First-principles data

RbKNaP (P6$_3$mc) was studied in DFT (LDA), where its lowest zone-center optical phonon frequency (negative if imaginary) equals 53.60 cm⁻¹.
Within DFT (r2SCAN), PdAu$_2$Sn$_4$ (R$\bar{3}$m) is found to have a lowest zone-center optical phonon frequency (negative if imaginary) of 19.79 cm⁻¹.
SrPtGe$_3$ (I4mm) (pressure: 5 GPa) was studied in DFT (r2SCAN), where its lowest zone-center optical phonon frequency (negative if imaginary) equals 97.73 cm⁻¹.
Cu$_4$TiTe$_4$ (I$\bar{4}$2m) was studied in DFT (r2SCAN), where its lowest zone-center optical phonon frequency (negative if imaginary) equals 63.62 cm⁻¹.
Na$_2$InGaH$_4$ (Amm2) (+2.4% [001] uniaxial strain) was studied in DFT (r2SCAN), where its lowest zone-center optical phonon frequency (negative if imaginary) equals -43.55 cm⁻¹.
Within SOGGA, B2 AuMg (Pm$\bar{3}$m) (+2.25% (001) biaxial strain, out-of-plane dimension fixed) is found to have a lowest zone-center optical phonon frequency (negative if imaginary) of 192.5 cm⁻¹.
Within PET-OMat-S (machine-learned potential), IrPt$_2$Ag (Pmmm) (fixed IrPt$_2$Cu cell) is found to have a lowest zone-center optical phonon frequency (negative if imaginary) of 105.8 cm⁻¹.
MgCdZn$_4$Te$_6$ (P3m1) was studied in SevenNet-0 (machine-learned potential), where its lowest zone-center optical phonon frequency (negative if imaginary) equals 19.81 cm⁻¹.
3R-WS2 (R3m) (+4.5% shear strain between [1-100] and [11-20]) was studied in r²SCAN+D3(BJ), where its lowest zone-center optical phonon frequency (negative if imaginary) equals 295.1 cm⁻¹, its average κ$_L$ at 300 K equals 128.1 W/m-K, its basal-plane (⊥ c) lattice thermal conductivity at T = 300 K equals 190.5 W/m-K and its average lattice thermal conductivity of the isotopically pure crystal at 300 K equals 168.5 W/m-K. Experiment gives unstrained WS2 (P63/mmc) a thermal conductivity of 53 W/(m K) (bilayer) and a thermal conductivity of 124 W/(m K) (in the basal plane, 295 K).
HfZr$_2$ (P6/mmm) was studied in DFT (LDA), where its lowest zone-center optical phonon frequency (negative if imaginary) equals 84.84 cm⁻¹.
Ti$_2$Pt$_2$Ni$_2$InAl (P$\bar{4}$m2) was studied in DFT (r2SCAN), where its lowest zone-center optical phonon frequency (negative if imaginary) equals 62.53 cm⁻¹.
Within r²SCAN+D3(BJ)-ATM, MgAl$_2$Se$_4$ (I$\bar{4}$2m) is found to have a lowest zone-center optical phonon frequency (negative if imaginary) of 93.73 cm⁻¹, a mean clamped-ion dielectric constant of 4.997, an orientationally averaged refractive index in the long-wavelength limit of 2.236 and a refractive index difference n$_e$ − n$_o$ of -0.074.